formula & symmetry & measured & functional & remark & result \\
\hline
CaMg$_{3}$Ag & Cmmm, orthorhombic & - & DFT (r2SCAN) & - & number of electrons in occupied 4d states per Ag atom 9.9; DOS-weighted average of E − E$_{F}$ over occupied Ag 4d states -5.44 eV \\
Sc3MgAg2 & P4/mmm & - & DFT (r2SCAN) & - & ρλ along the worst axis 13.7 ×10⁻¹⁶ Ω m² \\
CrAg5 & Cmmm & - & AM05 & - & density of electronic states g(E) within roughly 0.2 eV on either side of the Fermi level 0.358 states/eV per atom; spin polarization near the Fermi level -10.80 %; maximum local spin moment 3.800 μ_B \\
Co$_{2}$RhNi$_{2}$Al$_{5}$ & Amm2, orthorhombic & - & DFT-PBEsol & - & heat of formation -0.72 eV atom⁻¹ \\
W2RuAg & P4/mmm & - & DFT (r2SCAN) & - & density of electronic states g(E) within roughly 0.2 eV on either side of the Fermi level 0.549 states/eV per atom; mean Fermi speed 4.961 10⁵ m/s; G$_{VRH}$ 120.4 GPa; polycrystalline Young's modulus (Hill) 315.1 GPa; C11 361.2 GPa; C12 274.5 GPa \\
Ho$_{2}$ReO$_{5}$ & I4/m, tetragonal & - & DFT (r2SCAN) & - & heat of formation -3.11 eV atom⁻¹ \\
TlSbO$_{2}$ & C2/c, monoclinic & - & r2SCAN+rVV10 & - & closest Sb–O contact distance 2.01 Å; closest Tl–O contact distance 2.59 Å \\
Cs$_{3}$NaMo$_{2}$O$_{8}$ & P-3m1, trigonal & formation enthalpy = -3000 kJ/mol for Cs3NaMo2O8 (glaserite type, powder, 298.15 K, solution calorimetry in 2 M HNO3) & WC & doubtful: it includes the strain energy of another functional's geometry & heat of formation -2.14 eV atom⁻¹ \\